DFT results

Y2ScAlN (space group P4/mmm)
functional: r2SCAN
states at the Fermi level: 0.48 per eV per atom

InGeTe₃ (010) (space group #11), 8.5 Å thick
functional: vdW-DF3-opt1
remark: doubtful: it includes the strain energy of another functional's geometry
surface energy: 0.40 J/m2

Na₃As (space group #194), Na-site vacancy (V_Na), defect at 4f (1/3, 2/3, 0.58), optimal synthesis conditions for its formation
functional: r2SCAN with HSE06 band edges
remark: further charges may be stable
formation energy with Fermi level at valence band top (charge 0): 0.90 eV
formation energy with Fermi level at valence band top (charge -1): 1.08 eV

MoOs₃ (space group #59), ε_biax = +1.5% in the (100) plane
functional: HSE12s
volume: 14.3 Å³/atom

WPt₈Zn₂ (space group #12)
functional: r2SCAN
interband ε2 (3 eV): 20
interband ε2 (5 eV): 6.5

amorphous Si50Ta50 oxide
functional: r2SCAN+rVV10
remark: a learned potential made the glass
Cahill-Pohl minimum thermal conductivity at 300 K: 0.80 W/(m K)
Cahill-Pohl minimum thermal conductivity at high temperature: 0.87 W/(m K)
longitudinal speed of sound: 4.28 km/s
transverse speed of sound: 2.49 km/s

LaSe2 (space group C2/m)
functional: HSE06
computed band gap: 2.01 eV
lab value: LaSe2 (P21/c): band gap = 1.06 eV (film, optical transmission)

RbNiRuBr6 (space group P312)
functional: r2SCAN+U+rVV10
energy above hull: 59 meV/atom
density: 4.27 g/cm³